Simulation summary

Compound & Symmetry & System & Theory & Remark & Atomic volume [Å^3/atom] & experimental value \\
\hline
CuPtZn4 & C2/m & - & DFT-r2SCAN & - & 14 & - \\
FeIr2Mg3 & P4/mmm & - & MACE-MPA-0 (machine-learned potential) & not the ground state & 15 & - \\
Al2Co5Tc & I4/mmm & - & DFT-r2SCAN & - & 12 & - \\
NaNbO2 & P6_3/mmc & - & DFT-r2SCAN & - & 11 & volume = 11.01 Å³/atom (diffraction) \\
YNi2Ge2 & I4/mmm & - & LAK & - & 17 & - \\
Ag2Te3 & Immm & - & r2SCAN+SOC & - & 29 & - \\
Br2CsF4HfRb & P2/m & 2 + 2 superlattice & PET-MAD-S 1.6+D3(BJ) (machine-learned potential) & doubtful: it relaxed to a cell whose proportions differ from the given one's by over 8% & 25 & - \\
Br8NaV2 & C2/m & - & r2SCAN+U+rVV10 & - & 33 & - \\